First-principles data

Formula; Symmetry; Case; Theory; Remark; Result; experiment
Pb8Zn(BO3)6; R-3; at 300 K; r2SCAN meta-GGA; -; "median phonon mean free path for heat conduction 5.6 nm; median velocity of the phonons responsible for heat conduction 1.3 km/s; median phonon lifetime (heat-carrying modes) 4.5 ps"; -
ZnCd4SeTe4; Imm2; -; AM05; -; frequency of the lowest Γ-point optical mode (negative values denote imaginary frequencies) 24.39 cm^-1; -
film of tetragonal CoPt(001) on orthorhombic ZrGe2(010); -; -; r2SCAN+rVV10; -; "separation work 4.41 J m-2; shortest distance across the interface 2.42 Å; ΔΦ (CoPt relative to ZrGe2) 0.15 eV"; -
Er3Si5 on Si(111); -; -; r2SCAN with HSE06 band edges; "this method failed its lab check; 4f levels left out"; "n-SBH 0.16 eV; p-SBH 0.96 eV"; -
MgHg2S3; Cmc2_1; -; r2SCAN meta-GGA; -; V/N 24.8 Å3/atom; -
monoclinic BaCO3; P21/m; -; r2SCAN meta-GGA; -; "Vzz at the Ba nucleus 4.97 ×10²¹ V/m²; asymmetry parameter of the electric field gradient at Ba 0.80; magnitude of e²qQ/h at the Ba site 28.4 MHz; highest pure quadrupole resonance frequency of barium 15.6 MHz; Vzz at the C nucleus 3.02 ×10²¹ V/m²; asymmetry parameter of the electric field gradient at C 0.02"; BaCO3 (Pnma): field gradient asymmetry = 0.33 (for Ba, by nuclear magnetic resonance), quadrupole coupling = 17.4 MHz (for Ba, for ¹³⁷Ba, by nuclear magnetic resonance)
La8Ir3AuTe4; R-3m; -; r2SCAN+rVV10; -; calculated E_gap with SO coupling 0.00 eV; -
CdScS2; R-3m; in the MgScS2 lattice; PET-OMAD-S (machine-learned potential); -; frequency of the lowest Γ-point optical mode (negative values denote imaginary frequencies) 124.4 cm^-1; -
SrPt3In6; P2_1/m; -; r2SCAN meta-GGA; -; calculated E_gap with SO coupling 0.00 eV; -
In8Se; I4/mmm; (211) surface; r2SCAN meta-GGA; -; vacuum work function 4.28 eV; -
LiMgSc5V2N8; P3m1; -; r2SCAN meta-GGA; -; enthalpy of formation -1.66 eV per atom; -
C11H14ClNO3S; P-1; -; r2SCAN+rVV10 shifted to the HSE06 gap; -; "direct absorption edge (α = 1 μm⁻¹) 5.03 eV; calculated absorption threshold measured from the band-gap energy 0.10 eV; direct absorption edge (α = 10 μm⁻¹) 5.21 eV; direct optical absorption coefficient α at λ = 589 nm 0.00 per μm; theoretical maximum power conversion efficiency of a 0.5 μm thick solar cell from direct absorption 0.0 %"; -
Sr2PdGe2; C2/m; -; r2SCAN meta-GGA; -; DOS(EF) 0.50 per eV per atom; -
Ir4ZnB3; Pmmm; (010) surface, top layer half a plane of Ir2B, then Ir2ZnB2; r2SCAN meta-GGA; -; surface energy per unit area 2.51 J m-2; -
Mg2Pt; I4/mcm; -; r2SCAN meta-GGA; -; "Vzz at the Mg nucleus -2.47 ×10²¹ V/m²; asymmetry parameter of the electric field gradient at Mg 0.90; magnitude of e²qQ/h at the Mg site 11.9 MHz; highest pure quadrupole resonance frequency of magnesium 3.20 MHz"; -
Pt3Ga; P4/mbm; -; r2SCAN meta-GGA; -; "elastic constant C11 338 GPa; elastic constant C12 159 GPa; elastic constant C13 198 GPa; elastic constant C33 324 GPa; elastic constant C44 81.3 GPa; elastic constant C66 49.1 GPa"; -
Cu2CdSnSe4; Aem2; -; r2SCAN meta-GGA; -; "DOS near EF (about ±0.4 eV) 0.273 states/eV per atom; ΔE vs. I-4 order 64.75 meV atom⁻¹"; -
TiS2; R-3m; titanium 2p core state, reference: titanium, in space group 194; r2SCAN meta-GGA; -; initial-state contribution to the core-level shift 1.16 eV; -
GdSI; Pmmn; -; r2SCAN+rVV10 and HSE06; -; "electronic dielectric constant 4.42; ε0 − ε∞ 4.65; refractive index (RI) 2.10; refractive index anisotropy (Δn) 0.203; sub-bandgap reflectance 0.126; clamped-ion polarisability 13.3 Å³ per formula unit"; -
YCoZn4; F-43m; -; r2SCAN meta-GGA; -; "Vzz at the Zn nucleus -1.11 ×10²¹ V/m²; asymmetry parameter of the electric field gradient at Zn 0.00; magnitude of e²qQ/h at the Zn site 3.27 MHz; highest pure quadrupole resonance frequency of zinc 0.982 MHz"; -
NH4InBr4; I4_1/a; -; r2SCAN+rVV10; -; "energy above hull (E_hull) 8 meV atom⁻¹; energy of cohesion 3.03 eV per atom; crystallographic density Dx 3.54 g/cc"; -
Cs2VBr6; Fm-3m; Sb substituting for V, 1 in 4; DFT (PBEsol); -; "net spin magnetisation per cell 2 Bohr magnetons; largest local magnetic moment (spin contribution) 0.945 Bohr magnetons"; -
SrAgGa2Si; Imm2; -; r2SCAN meta-GGA; -; enthalpy of formation -0.38 eV per atom; -
Er3Zn7Ga4; C2/m; (51-2) surface; r2SCAN meta-GGA; -; surface energy per unit area 1.24 J m-2; -